Simulation summary

Calculations on CuC4NH3I in P-1, No. 2 with HSE06 hybrid DFT yield a computed band gap E_g of 1.89 eV. In the lab, it shows an optical gap of 2.28 eV (powder, diffuse reflectance).
With DFT (PBEsol), we obtain for sulfur replacing bromine (next to 2 Ca) in Rb2CaBr4 in C2/m, No. 12 (1 in 20) a ΔE_sub of 2.72 eV.
Calculations on Ca2Ir3PtGe4 in P-4m2 with r2SCAN meta-GGA yield a plasma frequency ω_p of 3.77 eV, a square root of the mean-square Fermi velocity of 4.15 ×10⁵ m/s, a product of resistivity and mean free path of 16.4 ×10⁻¹⁶ Ω m², a smallest principal plasma frequency of 2.34 eV, an ω_p,max of 4.31 eV and a ρλ along the most favorable axis of 13.0 ×10⁻¹⁶ Ω m².
Calculations on Ag4CdCl8 in R-3, No. 148 with HSE06 hybrid DFT yield a computed band gap E_g of 0.00 eV.
Calculations on Sr3GeO in Imma with r2SCAN + SOC (remark: The undoped crystal's own electrons and holes change the coefficient by 10 μV/K or more up to 10¹⁸ per cm³ at 600 K and up to 10¹⁹ at 900 K, and the second set's often at heavier doping and lower temperature too. Those values hang on the gap, and on giving electrons and holes the same relaxation time. r2SCAN usually makes a gap too narrow. HSE06 gives these bands a gap of 0.56 eV) yield a σ/τ (undoped, 300 K) of 0.00042 ×10¹⁸ per Ω m s, a σ/τ (undoped, 600 K) of 0.065 ×10¹⁸ per Ω m s and a σ/τ (undoped, 900 K) of 0.47 ×10¹⁸ per Ω m s.
Calculations on Ti3C2As in P63/mmc with r2SCAN meta-GGA yield a D_calc of 5.51 g/cm3, a formation energy with respect to competing phases of -5 meV atom⁻¹, a cohesive energy of 6.37 eV/atom and a total DOS at the Fermi energy of 0.57 per eV per atom.
Calculations on Ba3Au2Zn3 in Cmcm, No. 63 with r2SCAN meta-GGA yield a real part of the dielectric constant at a wavelength of 633 nm of -9.0 and an imaginary part of the relative permittivity at 633 nm of 10.
With r2SCAN meta-GGA, we obtain for HfIr6Ga5 in Immm, No. 71 a ρλ product along the least favorable axis of 30.3 ×10⁻¹⁶ Ω m².
With r2SCAN+U+rVV10, we obtain for RbVBr3 in P6_3/mmc, No. 194 an average vanadium spin moment with its induced spin polarisation included of 3 Bohr magnetons.
With r2SCAN meta-GGA, we obtain for PtCuZn2 in Pmmn, No. 59 an absorption cross section per unit volume of a small sphere in water from 400 to 700 nm of 26 μm²/μm³ and an absorption cross section per unit volume of a small sphere in water from 700 to 1350 nm of 2.3 μm²/μm³.
Calculations on Mn2AlCr3Se8 in R-3m, No. 166 with r2SCAN meta-GGA yield an atomic volume of 21.7 Å3/atom.
Calculations on Cs2K2B10O17 in C2/c, No. 15 with r2SCAN meta-GGA yield a shear modulus G of 19.8 GPa, an elastic modulus (E) of 49.8 GPa, a Poisson ratio of 0.26, a D_calc of 2.89 g/cm3, a bulk modulus of elasticity of 27.0 GPa and an elastic anisotropy (universal index) of 7.5.